DFT results

Task: estimate the r2SCAN result for Pt7Cu4 [P1, No. 1].
Answer: nearest-neighbour Pt–Cu distance 2.62 Å and smallest platinum–platinum separation d_min 2.63 Å

Task: estimate the r²SCAN+U result for Rb3NiPu2O9 [P-3m1, No. 164].
Answer: magnetic moment 0.33 μB/atom

Q: What does r2SCAN give for Ta3Cr8Al [P3m1, No. 156]?
A: The R(450 nm) is 62 %, the R(550 nm) is 61 %, the R(633 nm) is 60 % and the R(650 nm) is 60 %.

Task: estimate the HSE06 result for CuSiAsS [R3m, No. 160].
Answer: lowest optical-branch frequency at the BZ center (negative for an imaginary mode) 77.71 cm⁻¹

Task: estimate the r2SCAN result for lanthanum phosphate (LaPO4) [P21/c, No. 14].
Answer: E_form -3.30 eV/atom
Experiment gives it a formation enthalpy of -1994 kJ/mol (powder, 298 K, oxide melt solution calorimetry).

Q: What does r2SCAN give for Cu2GaBSe4 [I-4, No. 82] (remark: signs depend on the cell's orientation)?
A: The Pockels coefficient r51 is 2.11 pm/V, the Pockels coefficient r41 is 1.96 pm/V, the Pockels coefficient r13 is 1.94 pm/V and the Pockels coefficient r63 is 1.24 pm/V.

Q: What does r²SCAN+rVV10 give for Rb2YAcS4 [P2/m, No. 10]?
A: The distance to the convex hull is 26 meV/atom, the cohesion energy is 4.93 eV/atom, the density is 4.29 g/cm^3 and the ΔH_f (incl. SOC) is -2.156 eV/atom.

Q: What does r2SCAN give for amorphous Zr46Y22Hf21Si11 oxide (remark: a learned potential made the glass)?
A: The static k value is 18.889.

Q: What does r2SCAN give for a (0 1 0)-oriented surface of CrVO4-type indium phosphate (top layer half a plane of In, then 2 O, from the bulk band edges)?
A: The surface ionization energy is 8.93 eV.

Q: What does HSE06 give for La3SnO6 [R-3, No. 148]?
A: The computed direct gap E_g^dir is 3.45 eV, the computed energy gap including spin-orbit interaction is 3.32 eV, the density is 6.02 g/cm^3 and the formation energy with respect to competing phases is 97 meV/atom.

Q: What does r2SCAN give for ordered Ta0.5Nb0.5 [Cmmm, No. 65]?
A: The CIE 1976 lightness is 73, the CIE 1976 a* coordinate is 4, the color parameter b* is -4 and the C* (CIELAB color) is 6.

Q: What does r²SCAN+rVV10 shifted to the HSE06 gap give for Lu2MgSe4 [Fd-3m, No. 227]?
A: The long-wavelength refractive index is 2.41, the optical permittivity ε_opt is 5.82, the 589 nm refractive index is 2.56, the optical absorption edge at 1 μm⁻¹ (direct transitions only) is 3.21 eV, the computed offset of the absorption onset above the band gap is 0.95 eV and the optical absorption edge at 10 μm⁻¹ (direct transitions only) is 3.68 eV.

Q: What does LDA give for NbPtGa [F-43m, No. 216] (+1% uniaxial strain parallel to [001])?
A: The E_strained − E_unstrained is 0.742 meV/atom and the σ_uniaxial (tensile > 0) is 1.388 GPa.

Q: What does HSE06 give for Cu2CdSiSSe3 [Cm, No. 8] (+0.8% uniaxial strain parallel to [100])?
A: The lowest optical-branch frequency at the BZ center (negative for an imaginary mode) is 51.67 cm⁻¹.

Q: What does PBEsol+D3 give for KTlS [P3m1, No. 156]?
A: The E_form is -0.87 eV/atom.

Task: estimate the PBEsol+DMFT result for ZrFeNi4 [F-43m, No. 216].
Answer: largest screened d-shell local moment in the paramagnetic phase 2.604 Bohr magnetons and largest instantaneous d-shell magnetic moment 2.770 Bohr magnetons

Task: estimate the r²SCAN+rVV10 shifted to the HSE06 gap result for CsMnNpS3 [P21/m, No. 11].
Answer: long-wavelength refractive index 2.33, optical permittivity ε_opt 5.43, 589 nm refractive index 2.64, birefringence in the long-wavelength limit 0.434, birefringence value (Δn) at λ = 589 nm 1.128 and optical absorption edge at 1 μm⁻¹ (direct transitions only) 1.81 eV

Q: What does r2SCAN give for NH4LiBeF4 [Pna21, No. 33]?
A: The largest electro-optic tensor element r_ij is 1.58 pm/V, the maximum n³r is 4.01 pm/V and the largest electro-optic n³r normalised to the permittivity along the field is 0.74 pm/V.

Q: What does r2SCAN give for Nb3Te2 [P21/m, No. 11]?
A: The E_form is -0.34 eV/atom.

Task: estimate the r²SCAN+rVV10 result for Cs3CrS3 [Cmce].
Answer: magnetisation μ_0M 0.15 T

Task: estimate the r²SCAN+rVV10 result for Ba8As2P3 [Cmmm, No. 65].
Answer: average partial charge on barium by Bader partitioning 1.22 e, average partial charge on arsenic by Bader partitioning -2.03 e and average partial charge on phosphorus by Bader partitioning -1.90 e

Task: estimate the PBEsol result for SrAuTeF [P4/nmm, No. 129] (remark: doubtful: the cell is unstable against strain in DFT).
Answer: C11 99.34 GPa, C12 40.23 GPa, C13 49.58 GPa, C33 58.06 GPa and C44 -0.39 GPa

Q: What does HSE06 give for the aluminum-fluorine pair (AlGa–FO) in β-gallium(III) oxide [C2/m, No. 12]?
A: The association energy for Al_Ga^0 + F_O^+ → (Al_Ga–F_O)^+ (energy released on pairing) is 0.00 eV.

Task: estimate the r²SCAN+rVV10 result for VNi [I41/amd, No. 141].
Answer: E_form -0.11 eV/atom

Task: estimate the HSE06 result for a selenium-site vacancy (VSe) in ordered Mg0.5Cd0.5Se [P3m1, No. 156] (Wyckoff site 1a, x = 0, y = 0, z = 0.63).
Answer: transition level ε(2+/0) measured from the VBM 1.25 eV and transition level ε(2+/0) measured down from the CBM 1.12 eV

Q: What does HSE06 give for iron(II) selenate (FeSeO4) [Pmn21, No. 31] (remark: not the ground state)?
A: The magnetic moment is 0.67 μB/atom.

Q: What does HSE06 give for Cs2CaS2O8 [R-3m, No. 166]?
A: The computed minimum direct band gap is 7.421 eV.

Q: What does G0W0+BSE give for ZnAl2SiN4 [I-42m, No. 121]?
A: The RI at 589 nm (incl. excitons) is 2.135.

Q: What does r²SCAN+rVV10 give for Mg2P2Se6 [C2/m, No. 12]?
A: The P 3p PDOS per atom integrated over occupied states is 3.0, the Se 4p PDOS per atom integrated over occupied states is 4.7 and the mean energy of the filled selenium 4p states measured from the valence band edge is -2.20 eV.

Q: What does r2SCAN give for Na3Rh3GeO8 [R-3m, No. 166]?
A: The nearest-neighbour Ge–O distance is 1.92 Å, the nearest-neighbour Rh–O distance is 2.05 Å and the nearest-neighbour Na–O distance is 2.37 Å.

Task: estimate the r2SCAN result for SrVOSe2 [C2/m, No. 12].
Answer: average partial charge on strontium by Bader partitioning 1.57 e, average partial charge on vanadium by Bader partitioning 1.64 e, average partial charge on oxygen by Bader partitioning -1.26 e and average partial charge on selenium by Bader partitioning -0.98 e

Q: What does r2SCAN give for HfZrPd4In2 [P-6m2, No. 187]?
A: The average interband dielectric loss factor ε″ over the 800–2500 nm band is 22.